DFT-r2SCAN gives the Ni-Cu-Be compound NiCuBe2 [P4/mmm] a total magnetic moment per atom of 0.00 μ_B/atom.
DFT-PBEsol predicts that TaNbCN [Pmm2] has a resistivity ρ at 300 K of 21.1 μΩ cm.
r2SCAN+rVV10 gives face-centered cubic strontium (remark: doubtful: the average over energy may be far from the value at the Fermi level itself, and can even change the other way) a near-Fermi-level density of states (DOS, window half-width ≈ 0.4 eV) of 1.152 states/eV per atom.
rSCAN predicts that NaPF6 (sodium hexafluorophosphate) [Fm-3m] (biaxially strained by +1.5% in the (001) plane) has a calculated band gap of 8.26 eV.
DFT-PBEsol gives delafossite copper gallium oxide [R-3m] (ε_biax = +2.4% in the (0001) plane, all other strains zero) a calculated band gap of 0.75 eV. In the lab, unstrained CuGaO2 (R-3m) shows a band gap of 2.55 eV (powder, optical absorption).
DFT-PBEsol gives InAlPAs [P3m1] a lattice constant a of 4.079 Å, a cell parameter along the c axis of 6.695 Å, a crystal density of 4.265 g cm⁻³, an average distance from each atom to its closest neighbor of 2.436 Å, a shortest bond length from As to its first coordination sphere of 2.483 Å and a longest As–X distance (X = first-shell neighbor) of 2.633 Å.
DFT-PBEsol predicts that the Co-Rh-Al compound CoRhAl3 [P3m1] has a lowest Γ-point phonon frequency excluding acoustic modes (imaginary reported as negative) of 183.9 1/cm, a basal-plane ρe-ph at 300 K of 18.00 μΩ cm, a c-axis resistivity due to electron-phonon scattering at 300 K of 22.64 μΩ cm, an electron-phonon coupling constant λ of 0.493 and an electron mean free path λ (300 K) of 5.483 nm.
r2SCAN+D4 predicts that PCl3 (phosphorus trichloride) [Pnma] has a crystal density of 2.00 g cm⁻³ and an energy relative to the most stable decomposition products of -97 meV atom⁻¹.
DD-r2SCANH with spin-orbit coupling gives CuC4N3 [Cc] a calculated band gap of 5.92 eV.
DFT-PBE predicts that the (100) surface plane of orthorhombic magnesium metasilicate perovskite (4.9 Å thick layer) has a surface EA of 2.66 eV.
DFT-r2SCAN gives CuGa2SbTe2 [I-4m2] a crystal density of 5.76 g cm⁻³ and a crystal binding energy relative to isolated atoms of 3.07 eV atom⁻¹.
DFT-r2SCAN gives ScRh3HgIn [P3m1] a mean atomic volume of 16.4 Å^3/atom.